Calculated properties

Crystal & Space group & Case & Functional & Remark & Result & expt. \\
\hline
cubic ZnMnCr4Se8 & F-43m, No. 216 & temperature: 600 K & r²SCAN & - & upper cut-off frequency enclosing 50% of the integrated spectral thermal conductivity κ(ω) 46 cm⁻¹; upper cut-off frequency enclosing 90% of the integrated spectral thermal conductivity κ(ω) 96 cm⁻¹ & - \\
Rh5Ir4Zn & P4/mmm & - & r²SCAN & - & absorption cross section per unit volume of a small sphere in water from 400 to 700 nm 7.4 μm²/μm³; absorption cross section per unit volume of a small sphere in water from 700 to 1350 nm 1.9 μm²/μm³ & - \\
orthorhombic cesium lead bromide & - & +1.2% uniaxial strain parallel to [100] & r²SCAN & - & atomic volume 39 A^3/atom & unstrained CsPbBr3 (Pnma): volume = 39.66 Å³/atom (293 K, diffraction) \\
rhombohedral Pb3MgBr8 & R-3m, No. 166 & - & r2SCAN+rVV10 & - & average electron effective mass 0.59 mₑ & - \\
SO2ClF & Pca21 & - & HSE06 & - & theoretical band gap 6.7 eV & - \\
TaRh2Al & P4/mmm & - & BEEF-vdW & - & incompressibility 213 GPa & - \\
V2Cu3Pd3 & Fmmm & - & r2SCAN+rVV10 & - & electronic DOS in a window of about ±0.2 eV centered on the Fermi energy 0.695 states/eV per atom; spin polarisation in the vicinity of the Fermi level 84.83 %; maximum local spin moment 2.173 Bohr magnetons & - \\
monoclinic CuFeAsO6 & C2/c, No. 15 & - & r2SCAN+U & - & mean combined spin moment of each Cu atom and the polarization it induces 1 Bohr magnetons; mean combined spin moment of each Fe atom and the polarization it induces 3 Bohr magnetons & - \\
triclinic Ag4Hg3Sn2Se9 & P1, No. 1 & - & r2SCAN+rVV10 & - & distance to the convex hull 28 meV per atom; E_coh per atom 2.81 eV per atom; theoretical density 6.79 g/cm3; spin-orbit-corrected formation energy per atom -0.248 eV per atom & - \\
orthorhombic YCuHfS4 & Imma, No. 74 & - & r²SCAN & - & Hf-site Vzz -10.2 ×10²¹ V/m²; (Vxx − Vyy)/Vzz at the Hf site 0.36; abs(CQ) for Hf 831 MHz; highest-frequency Hf NQR line 176 MHz & - \\
rhombohedral CuScTe2 & R3m, No. 160 & - & r2SCAN+rVV10 & - & average phonon frequency 133 cm⁻¹; Debye temperature from the mean phonon frequency 255 K; largest gap in the phonon spectrum 0 cm⁻¹; zero-point energy 24.7 meV per atom; specific isochoric heat capacity cv at T = 298 K 0.264 kJ/(kg K) & - \\
orthorhombic La4O3N & Cmmm, No. 65 & - & r²SCAN & - & partial DOS of La 5d states at EF per eV and La atom 0.56; partial DOS of La 4f states at EF per eV and La atom 0.14; partial DOS of O 2p states at EF per eV and O atom 0.043; partial DOS of N 2p states at EF per eV and N atom 0.051 & - \\
tetragonal Ba5Sb3F & I4/mcm, No. 140 & - & r2SCAN+rVV10 & - & distance to the convex hull 0.0 meV per atom; E_coh per atom 4.08 eV per atom; theoretical density 5.23 g/cm3; spin-orbit-corrected formation energy per atom -1.815 eV per atom & - \\
tetragonal Al2AsP & P-4m2, No. 115 & nickel-for-aluminum substitution & r2SCAN with HSE06 band edges & - & ZPL energy for electron capture by the 0 charge state 0.98 eV; structural relaxation energy after a defect of charge 0 captures an electron 0.22 eV; avg. phonon energy (e⁻ capture at q = 0) 36 meV; Huang–Rhys factor (lower bound) for electron capture in the 0 charge state 6.2; classical electron capture barrier for charge state 0 0.64 eV; emission peak energy for radiative electron capture in charge state 0 0.76 eV & - \\
B0.625Al0.375N & P6_3/mmc, No. 194 & random solid solution & HSE06 & The cell didn't keep the structure that is given, since its atoms lie 0.38 Å (rms) from their sites, so its values are those of a distorted form & theoretical Eg (with SOC) 4.41 eV & - \\
orthorhombic mercury selenide (HgSe) & Pnma, No. 62 & (100) biaxial strain, ε = -2.25% & r2SCAN+D3(BJ) & - & lattice parameter a 8.630 Å; unit cell dimension b 4.069 Å; lattice parameter c 6.178 Å; theoretical density 8.560 g/cm3; average distance from each atom to its closest neighbor 2.552 Å; shortest Se–X distance (X in the first shell) 2.552 Å & unstrained HgSe (zinc blende, F-43m): density = 8.11 g/cm³ \\